Simulation summary

KTlI2 (space group R3m, No. 160) by PET-MAD-S 1.6 (machine-learned potential) => bulk modulus 13 GPa
La2Ru2I (space group P63/mmc, No. 194) by r²SCAN+rVV10 => theoretical band gap 0.0 eV
CaGa2O4 (space group P21/c), Ca on Ga's site, site 4e at 0.3 0.1 0.89 by r²SCAN with HSE06 band edges (remark: further charges may be stable) => emission width at 300 K (electron capture at charge 0) 0.74 eV
CaCuAl (space group Pbcm) by DFT-r2SCAN => states at the Fermi level 0.48 per eV per atom
Ca2PF (space group Pmmn, No. 59) by DFT-r2SCAN => distance to the next valence band 0.00 eV
LiBaInS3 (space group Imm2, No. 44) by r²SCAN+rVV10 => formation energy -1.5 eV/atom
palladium tetrafluoride (PdF4) (space group I41md, No. 109), iridium incorporated on the palladium sublattice, substituted fraction x = 1/8 by DFT-r2SCAN => theoretical widest gap near the Fermi level 0.423 eV, theoretical gap between filled and empty levels 0.423 eV
NiAs-type BaO (space group P63/mmc), (11-20) surface, 15.0 Å film by optB86b-vdW => surface electron affinity 1.6 eV [measured: BaO (Fm-3m): surface electron affinity 1 eV (single crystal, approximate value, optical)]
BaCu2O2 (space group I41/amd, No. 141), lead incorporated on the copper sublattice, substituted fraction x = 1/12 by r²SCAN+rVV10 => substitution energy 1.1 eV
Li3Mn4As4 (space group P-42m, No. 111), double counting: fixed, bands: r2scan, kelvin: 600, wavelength: 5000 by r²SCAN+DMFT at 600 K with no U on the anions and a fixed double counting, paramagnetic, from the conductivity under 0.5 eV => plasma energy of the conductivity under 0.5 eV by DMFT 1.92 eV
BiAsTe3 (space group P21/m, No. 11) by r²SCAN+rVV10 => energy above hull 56 meV/atom, cohesive energy 2.70 eV/atom, density 6.74 g/cm³, formation energy with spin-orbit coupling -0.041 eV/atom
Mg2ZnHgSSe3 (space group Pm), at 1 GPa by HSEsol => theoretical band gap 1.8 eV
Ta5NbSb2 (space group P-4m2, No. 115) by DFT-r2SCAN => formation energy -0.2 eV/atom
trigonal SiO2 (10-11) on top of orthorhombic InI (010), coincidence cell 2 by r²SCAN+rVV10 => shortest distance across 2.14 Å
Ba8Sr7RuO2(O2)15 (space group P1), pH: 7 by a Pourbaix diagram (r²SCAN, with tabulated energies of ions and oxides) => driving force to decompose in water at pH 7 and 1.23 V 0.64 eV per atom, share of its atoms other than O and H that dissolve or leave as gas at pH 7 and 1.23 V 94 %, volume of the solids with oxygen that it turns into at pH 7 and 1.23 V, over its own 0.0
Ba7Pd4Au (space group Cm, No. 8) by DFT-r2SCAN => elastic constant (C44) 4.5 GPa, elastic constant (C55) 9.9 GPa, elastic constant (C66) 14.9 GPa, elastic constant (C15) -2.3 GPa, elastic constant (C25) -0.4 GPa, elastic constant (C35) 0.7 GPa